Ti2Os3As in P-3m1 / DFT-r2SCAN / G: 122 GPa / Young's modulus of elasticity: 314 GPa
tetragonal CrPdPt2 in P4/mmm, no. 123 / DFT-r2SCAN / G: 79.2 GPa / Young's modulus of elasticity: 211 GPa / Poisson's ratio: 0.33 / D_calc: 15.4 g/cm3 / bulk modulus under hydrostatic loading: 209 GPa / universal anisotropic index: 0.39
orthorhombic Ag5Au in Amm2, no. 38 / DFT-r2SCAN / G: 28.9 GPa / Young's modulus of elasticity: 79.8 GPa / Poisson's ratio: 0.38 / D_calc: 11.7 g/cm3 / bulk modulus under hydrostatic loading: 110 GPa / universal anisotropic index: 0.29
monoclinic Cr2Se2S in C2/c, no. 15 / r2SCAN+rVV10 / G: 50 GPa / Young's modulus of elasticity: 121 GPa
rhombohedral Mn2O3 in R-3, no. 148 / r2SCAN+U / G: 72.0 GPa / Young's modulus of elasticity: 190 GPa / Poisson's ratio: 0.32 / D_calc: 5.11 g/cm3 / bulk modulus under hydrostatic loading: 175 GPa / universal anisotropic index: 0.38 [measured: Mn2O3 (Ia-3): bulk modulus 169.1 GPa (powder, synchrotron X-ray diffraction in a diamond anvil cell); Mn2O3 (bixbyite, Tl2O3 type, Ia-3): density 5.032 g/cm³ (298 K, X-ray density)]
cubic MgPdPtIn in F-43m, no. 216 / DFT-r2SCAN / G: 29.5 GPa / Young's modulus of elasticity: 82.5 GPa / Poisson's ratio: 0.40 / D_calc: 11 g/cm3 / bulk modulus under hydrostatic loading: 137 GPa / universal anisotropic index: 12
AgAl5S8 in P-4 / DFT-r2SCAN / G: 26 GPa / Young's modulus of elasticity: 66 GPa
Zn5Ga2Al4 in C2/m / DFT-r2SCAN / G: 21.0 GPa / Young's modulus of elasticity: 57.0 GPa / Poisson's ratio: 0.36 / D_calc: 5.14 g/cm3 / bulk modulus under hydrostatic loading: 58.9 GPa / universal anisotropic index: 1.2
orthorhombic Y3Ag4Ge4 in Immm, no. 71 / DFT-r2SCAN / G: 52.9 GPa / Young's modulus of elasticity: 134 GPa / Poisson's ratio: 0.26 / D_calc: 7.42 g/cm3 / bulk modulus under hydrostatic loading: 94.5 GPa / universal anisotropic index: 0.17
Ca4Al6O13 in I-43m / r2SCAN+U / G: 35 GPa / Young's modulus of elasticity: 95 GPa
orthorhombic La2AgGaS5 in Cmc2_1, no. 36 / DFT-r2SCAN / G: 29.7 GPa / Young's modulus of elasticity: 77.6 GPa / Poisson's ratio: 0.31 / D_calc: 5.11 g/cm3 / bulk modulus under hydrostatic loading: 64.2 GPa / universal anisotropic index: 0.47
Ir3PtCu2B3 in Amm2 / DFT-r2SCAN / G: 89.3 GPa / Young's modulus of elasticity: 240 GPa / Poisson's ratio: 0.34 / D_calc: 15.1 g/cm3 / bulk modulus under hydrostatic loading: 251 GPa / universal anisotropic index: 0.34
Co2TcO4(OH)3 in P-3 / r2SCAN+U+rVV10 / G: 16 GPa / Young's modulus of elasticity: 39 GPa
rhombohedral Au3AsS3 in R3c, no. 161 / DFT-r2SCAN / G: 11.3 GPa / Young's modulus of elasticity: 30.5 GPa / Poisson's ratio: 0.35 / D_calc: 8.14 g/cm3 / bulk modulus under hydrostatic loading: 35.0 GPa / universal anisotropic index: 0.39
Sr2BiScO6 in P21/c / DFT-r2SCAN / G: 78 GPa / Young's modulus of elasticity: 197 GPa
tetragonal Ti3Fe2Cu in P4/mmm, no. 123 / DFT-r2SCAN / G: 60.5 GPa / Young's modulus of elasticity: 156 GPa / Poisson's ratio: 0.29 / D_calc: 6.45 g/cm3 / bulk modulus under hydrostatic loading: 126 GPa / universal anisotropic index: 0.03
rhombohedral Li3Sn4Se8 in R-3m, no. 166 / r2SCAN+rVV10 / G: 27 GPa / Young's modulus of elasticity: 65 GPa
orthorhombic Nb12Rh3Ir in Pmmm, no. 47 / DFT-r2SCAN / G: 98.3 GPa / Young's modulus of elasticity: 257 GPa / Poisson's ratio: 0.30 / D_calc: 9.83 g/cm3 / bulk modulus under hydrostatic loading: 218 GPa / universal anisotropic index: 0.59
monoclinic Ag3HgRu4O12 in C2/m, no. 12 / DFT-r2SCAN / G: 24 GPa / Young's modulus of elasticity: 66 GPa
NaAc3GeS3 in Pm-3m / DFT-r2SCAN / G: 36 GPa / Young's modulus of elasticity: 88 GPa
triclinic CoV3(PO4)6 in P1, no. 1 / r2SCAN+U / G: 41.8 GPa / Young's modulus of elasticity: 102 GPa / Poisson's ratio: 0.22 / D_calc: 3.04 g/cm3 / bulk modulus under hydrostatic loading: 61.7 GPa / universal anisotropic index: 0.71
tetragonal Zr4Rh3Ir in I4/mmm, no. 139 / DFT-r2SCAN / G: 28.9 GPa / Young's modulus of elasticity: 82.1 GPa / Poisson's ratio: 0.42 / D_calc: 10.1 g/cm3 / bulk modulus under hydrostatic loading: 171 GPa / universal anisotropic index: 1.3
monoclinic Sc4GeBiTe2 in P2/m, no. 10 / r2SCAN+rVV10 / G: 43.8 GPa / Young's modulus of elasticity: 109 GPa / Poisson's ratio: 0.24 / D_calc: 6.05 g/cm3 / bulk modulus under hydrostatic loading: 70.5 GPa / universal anisotropic index: 0.57
orthorhombic BiZn2O2(AsO4) in Pnma, no. 62 / r2SCAN+rVV10 / G: 38 GPa / Young's modulus of elasticity: 103 GPa
Ni3Mn(PO4)4 in Pm / r2SCAN+U / G: 60.8 GPa / Young's modulus of elasticity: 143 GPa / Poisson's ratio: 0.18 / D_calc: 4.00 g/cm3 / bulk modulus under hydrostatic loading: 73.8 GPa / universal anisotropic index: 0.14
BaZnAs2O7 in P21/c / DFT-r2SCAN / G: 30.2 GPa / Young's modulus of elasticity: 77.2 GPa / Poisson's ratio: 0.28 / D_calc: 4.78 g/cm3 / bulk modulus under hydrostatic loading: 57.9 GPa / universal anisotropic index: 0.66
PtZn4 in I4/m / DFT-r2SCAN / G: 53 GPa / Young's modulus of elasticity: 142 GPa
monoclinic K2Be(SO4)2·2H2O in P2_1/c, no. 14 / DFT-r2SCAN / G: 14.0 GPa / Young's modulus of elasticity: 36.4 GPa / Poisson's ratio: 0.30 / D_calc: 2.25 g/cm3 / bulk modulus under hydrostatic loading: 29.9 GPa / universal anisotropic index: 0.88
tetragonal MnGaSi in I4/mmm, no. 139 / DFT-r2SCAN / G: 88.9 GPa / Young's modulus of elasticity: 223 GPa / Poisson's ratio: 0.26 / D_calc: 6.40 g/cm3 / bulk modulus under hydrostatic loading: 153 GPa / universal anisotropic index: 0.38
hexagonal Ca2Pb3(AsO4)3Cl in P6_3/m, no. 176 / DFT-r2SCAN / G: 28.0 GPa / Young's modulus of elasticity: 73.8 GPa / Poisson's ratio: 0.32 / D_calc: 5.95 g/cm3 / bulk modulus under hydrostatic loading: 65.2 GPa / universal anisotropic index: 0.20 [measured: density 5.81 g/cm³ (hedyphane, average value for the mineral)]
rock salt SrS in Fm-3m, no. 225 / DFT-r2SCAN / G: 35 GPa / Young's modulus of elasticity: 86 GPa
ErMn2Si2 in I4/mmm / DFT-r2SCAN / G: 89.8 GPa / Young's modulus of elasticity: 220 GPa / Poisson's ratio: 0.22 / D_calc: 7.14 g/cm3 / bulk modulus under hydrostatic loading: 133 GPa / universal anisotropic index: 0.49